Calculated properties

According to r²SCAN, YSi3 [I4/mmm] has a superconducting temperature at other mu star (0.10) of 5.2 K and a superconducting temperature at other mu star (0.16) of 2.3 K.

At the a hybrid's calculation of manganese's light (HSE06 ΔSCF on r2SCAN+U's structure, scaled to measurement) level, Mg3ZnO4 [I4/mmm] shows an energy of Mn²⁺'s emission of 1.67 eV.

According to r²SCAN, GeSc2S2Te2 [Imm2] (uniaxial strain ε = -0.75% along [010]) has a lattice constant a of 5.496 Å, a lattice constant b of 5.702 Å, a lattice constant c of 11.18 Å, a density of 4.567 g/cm³, a mean distance to the nearest neighbour of 2.580 Å and a shortest distance from Sc to its first shell of neighbours of 2.523 Å.

According to r2SCAN with HSE06 band edges, the Mg(Cu) defect in stannite Cu2CdSnSe4 [I-42m] (under the most favorable growth conditions for the defect) (remark: further charges may be stable) has a formation energy with Fermi level in mid gap of 0.15 eV.

At the r2SCAN+U level, Mn2InO4 [I41/amd] shows a nearest neighbours (Mn–O) of 2.04 Å and a nearest neighbours (In–O) of 2.07 Å.

In experiments on K3Cu3P2 (R-3m) at ambient pressure, the volume is 23.53 Å³/atom (diffraction). According to r²SCAN, K3Cu3P2 [R-3m] (1 GPa) has a volume of 22.4 Å³/atom.

According to HSEsol, Mg3Hg4S5Se2 [R3m] has a mean electron mass of 0.12 m_e.

At the r²SCAN level, the (111) VRu3 surface [Pm-3m] (thickness t = 10.8 Å) shows a work function of 4.79 eV.

According to r2SCAN+SOC, CsH4F5 [I41/a] has a valence spin splitting of 0.00 meV, a valence spin splitting coefficient α of 0.00 eV Å, a conduction spin splitting of 0.00 meV and a conduction spin splitting coefficient α of 0.00 eV Å.

According to r2SCAN with HSE06 band edges, the N(O) defect in β-TaON (remark: further charges may be stable) has a zero phonon line (electron capture at charge 0) of 2.18 eV, a relaxation energy (electron capture at charge 0) of 0.61 eV, a mean phonon energy (electron capture at charge 0) of 53 meV, a lower bound on the Huang Rhys factor (electron capture at charge 0) of 11.5, a classical barrier to nonradiative capture (electron capture at charge 0) of 1.01 eV and an emission peak if radiative (electron capture at charge 0) of 1.57 eV.

According to vdW-DF2, beta-FeSe [P4/nmm] has a spin moment of Fe of 2.41 μB.

At the GGA-PBEsol level, hexagonal YSi2 (uniaxial strain ε = +2.4% along [1-100]) shows a lowest optical phonon at the zone centre (negative if imaginary) of 136.2 cm⁻¹.